Simulation summary

[HSE] MnPaTeS2 (P21/m): calculated energy gap = 0.84 eV
[HSE] Pd2AuF6 (C2/m): calculated energy gap = 2.01 eV
[HSE] X2-YSO: calculated energy gap = 6.48 eV [measured: optical gap = 6.69 eV (8 K)]
[PBE0] Ca3ZrTi2Si3O15 (C2/c): calculated energy gap = 5.79 eV
[HSE] Pd4W (I4/m): calculated energy gap = 0.00 eV
[HSE] K3CO3F (R-3c): calculated energy gap = 5.87 eV
[HSE] C6H6FeN3O2S (P-1): calculated energy gap = 2.36 eV
[HSE12+SOC] SnSr4P (P4/mmm): calculated energy gap = 0.00 eV
[HISS] MgB2GeN4 (I-42m), -1.2% strain applied along the [100] axis: calculated energy gap = 5.12 eV
[HSE] Zn3Mg3S2Se4 (Cm), +1% strain applied along the [010] axis: calculated energy gap = 3.04 eV
[DD-r²SCANH] C6H4BCl3N2S (C2/m): calculated energy gap = 4.16 eV
[HSEsol] NiCuAl (Imma), at 4.5 GPa: calculated energy gap = 0.00 eV
[r²SCAN] MoBiYO6 (P-31c): calculated energy gap = 1.19 eV
[DFT-LDA] spinel Ti2MgO4: calculated energy gap = 0.00 eV
[HSE] HfAgGe2O7 (C2): calculated energy gap = 2.08 eV
[HSE] Li2P2Se6 (C2/m): calculated energy gap = 1.95 eV